{"formula": "alpha-GeTe", "sg": "R3m", "case": "-0.75% biaxial strain in the (0001) plane", "experiment": "unstrained GeTe (Fm-3m): volume 26.81 Å³/atom (diffraction)", "xc": "rSCAN", "volume [Å³/atom]": 27.7}
{"formula": "Yb3Mg", "sg": "Pm-3m", "xc": "PBEsol, fully quasi-harmonic", "mean linear thermal expansion at 300 K in the full quasi-harmonic approximation by PBEsol [10⁻⁶/K]": 20.1}